Computed values

* MgAs2O6 (space group #162): HSE06 average volume per atom 9.9 Å3/atom
* NaH3S (space group #26): r²SCAN+rVV10 average volume per atom 18.8 Å3/atom
* intermetallic Co2MoAl (space group #123): r²SCAN average volume per atom 12.4 Å3/atom
* ScTa3O9 (scandium tantalum oxide) (space group #62): GGA-PBEsol average volume per atom 11.0 Å3/atom
* CdCoF5 (cadmium cobalt fluoride) (space group #71), alternating spin-up and spin-down (001) planes: HSE06 average volume per atom 14.4 Å3/atom
* intermetallic Y4CoIn3 (space group #123): r²SCAN average volume per atom 24.8 Å3/atom
* 2H-chromium diselenide: r²SCAN+rVV10 average volume per atom 20.3 Å3/atom
* BiNa3As6Se12 (space group #147): r²SCAN average volume per atom 28.0 Å3/atom
* intermetallic Sc2Pt2Sn (space group #127): r²SCAN average volume per atom 19.0 Å3/atom
* SrPb3Zr4Se12 (strontium lead zirconium selenide) (space group #6): GGA-PBEsol average volume per atom 25.7 Å3/atom
* NO2 (nitrogen dioxide) (space group #148): rev-vdW-DF2 average volume per atom 12.8 Å3/atom [experiment: NO2 (P21/c): volume = 13.54 Å³/atom (228 K, diffraction)]
* intermetallic NaHgIn (space group #187): r²SCAN average volume per atom 24.9 Å3/atom
* Sr6SnO8 (strontium tin oxide) (space group #225): B1WC average volume per atom 17.0 Å3/atom
* Rb3AuCl2 (rubidium gold chloride) (space group #71): HSE06 average volume per atom 39.6 Å3/atom
* Zn2Mg2S3Se (space group #160): GGA-PBEsol average volume per atom 21.6 Å3/atom
* intermetallic La4PtCu3 (space group #25): GGA-PBEsol average volume per atom 24.0 Å3/atom
* Ca3C3Cl2 (space group #63): r²SCAN average volume per atom 18.5 Å3/atom
* HfWO5 (hafnium tungsten oxide) (space group #2): HSE06+D3 average volume per atom 11.9 Å3/atom
* Tl3YPu2Te6 (thallium yttrium plutonium telluride) (space group #12): r²SCAN+rVV10 average volume per atom 35.1 Å3/atom
* CsNpVBr6 (space group P312): r²SCAN+U+rVV10 average volume per atom 39.4 Å3/atom
* monoclinic tungsten trioxide (space group #14), ε_biax = +1% in the (010) plane: SevenNet-l3i5 (machine-learned potential) (remark: doubtful) average volume per atom 14.6 Å3/atom [experiment: unstrained WO3 (P21/c): volume = 13.22 Å³/atom (diffraction)]
* intermetallic Ti2Cu3Ag3 (space group #11), (2+2) SL: EAM (force field) average volume per atom 15.7 Å3/atom
* Mg2Zn3Se5 (magnesium zinc selenide) (space group #119): r²SCAN+rVV10 average volume per atom 23.9 Å3/atom
* Ta4GeC3 (space group P63/mmc): r²SCAN+rVV10 average volume per atom 12.5 Å3/atom
* SnMg2GeO6 (space group #146): LDA average volume per atom 10.2 Å3/atom
* SrReO2N (space group Pmma): r²SCAN average volume per atom 12.3 Å3/atom
* B2Al5As4Sb3 (space group #160): LDA average volume per atom 22.0 Å3/atom
* CaGaH5 (space group P21), +3% biaxial strain in the (001) plane: r²SCAN+D3(BJ) average volume per atom 10.7 Å3/atom
* C4H2Cl2N4O2 (space group #15): r²SCAN+rVV10 average volume per atom 12.7 Å3/atom [experiment: volume = 13.65 Å³/atom (295 K, diffraction)]
* V2Te (vanadium telluride) (space group #139): r²SCAN average volume per atom 15.9 Å3/atom
* Gd2Cu2S5 (space group P42/m): HSEsol average volume per atom 20.0 Å3/atom
* Sr3V2O8 (space group R-3m), -1.2% biaxial strain in the (0001) plane: GGA-PBEsol average volume per atom 13.6 Å3/atom [experiment: unstrained Sr3V2O8 (R-3m): volume = 14.10 Å³/atom (diffraction)]